Computed values

formula & space group & case & theory & remark & calculated bandgap [eV] & lab value \\
\hline
Hf2TiS2Se4 & P3m1 & -1.5% biaxial strain in the (0001) plane & rVV10 & - & 0.00 & - \\
α-Mg$_2$C$_3$ & - & - & hybrid DFT (HSE06) & - & 2.42 & - \\
Mg7 Se2 Te5 & R3m & - & hybrid DFT (HSE06) & - & 2.71 & - \\
Bi1 Lu1 O3 (11$\bar{2}$0) & R3c & d$_{slab}$ = 11.8 Å & r2SCAN+D4 & - & 2.80 & - \\
chalcopyrite BeSiAs$_2$ & I$\bar{4}$2d & - & hybrid DFT (HSE06) & - & 1.64 & - \\
Be2 P3 Sb1 Si2 & C2 & - & hybrid DFT (HSE06) & - & 1.37 & - \\
Al2 F12 Li3 Na3 & Ia$\bar{3}$d & - & hybrid DFT (HSE06) & - & 9.72 & - \\
Pt1 Y3 Zn2 (11$\bar{2}$0) & P$\bar{3}$m1 & d$_{slab}$ = 9.8 Å & hybrid DFT (HSE06) & - & 0.00 & - \\
Nd3Sc2Ga3O12 & Ia-3d & - & hybrid DFT (HSE06) & 4f levels left out & 5.05 & - \\
Ge3 Li3 P7 & P2$_1$/m & - & hybrid DFT (HSE06) & - & 1.32 & - \\
monoclinic Cu$_2$SiS$_3$ & - & - & hybrid DFT (HSE06) & - & 2.52 & band gap 2.56 eV (powder) \\
Na3 Pa1 Se6 Zr2 & P$\bar{1}$ & - & hybrid DFT (HSE06) & - & 0.00 & - \\
orthorhombic perovskite CdHfO$_3$ & - & - & hybrid DFT (HSE06) & - & 4.06 & - \\
Cu2 In2 Ni1 Pd1 Zr2 & P$\bar{4}$m2 & - & hybrid DFT (HSE06) & - & 0.00 & - \\
Al1 Ni1 Ru6 & P4/mmm & fixed NiCu$_6$Al cell & DFT-PBEsol & - & 0.00 & - \\
WN2 & P6422 & (11-20) surface, 9.7 Å film & hybrid DFT (HSE06) & - & 0.00 & - \\